SrMn2O3 (No. 71); r²SCAN+U; average linear thermal expansivity at T = 300 K from a full QHA calculation with r2SCAN+U: 14.9 ×10⁻⁶ K⁻¹; proportion of the positive part of the thermal expansion coefficient α at 300 K cancelled by phonons with Grüneisen parameter γ < 0, from r2SCAN with a Hubbard U correction: 0.00 %
Sr2SF2 (No. 164); r2SCAN; shear modulus: 34.5 GPa; elastic modulus: 87.3 GPa; Poisson's coefficient ν: 0.26; mass density: 3.94 g/cm^3; inverse volume compressibility: 61.4 GPa; universal anisotropy index A^U: 0.10
FeOF (Pmn21); r²SCAN+U; formation energy per atom: -2.11 eV atom⁻¹
VCr2 (I4/mmm); r2SCAN; ρλ figure of merit along the worst transport axis: 13.4 ×10⁻¹⁶ Ω m²
HfTaTe4 (No. 12); r²SCAN+rVV10; DOS at the Fermi level (SOC included): 0.46 per eV per atom
PdSbO4 (Cmmm); r2SCAN; V/N: 11.6 Å³ per atom
Y5GaTe4 (No. 87); r²SCAN+rVV10 (remark: metallic, and in good metals electrons carry most of the heat); Pugh's ratio B/G: 1.70; longitudinal elastic wave velocity (v_l): 4.37 km/s; sound velocity v_T (shear mode): 2.51 km/s; average sound velocity: 2.79 km/s; Debye temperature T_D: 271 K; minimal lattice thermal conductivity (k_min): 0.56 W/(m K)
C8H12N2O6 (No. 4); r²SCAN+rVV10 shifted to the HSE06 gap; long-wavelength refractive index: 1.61; ε_inf: 2.59; n(589 nm): 1.63; optical anisotropy Δn in the long-wavelength limit: 0.175; birefringence at 589 nm: 0.185; Abbe no.: 51
TiSn3O5 (No. 13); r²SCAN+rVV10; magnetic moment per atom: 0.00 μB/atom
CsMgInCl6 (No. 149); r²SCAN+rVV10; formation energy per atom: -1.94 eV atom⁻¹
FeSi-type manganese silicide; PBEsol; V/N: 11.2 Å³ per atom [measured: volume 11.82 Å³/atom (diffraction)]
Sc4InC2Sb (No. 187); r2SCAN; occupied C 2p band centre relative to E_F: -2.19 eV; Sb 5s PDOS per atom integrated over occupied states: 1.7; occupied Sb 5s band centre relative to E_F: -9.64 eV; Sb 5p PDOS per atom integrated over occupied states: 3.6; occupied Sb 5p band centre relative to E_F: -3.17 eV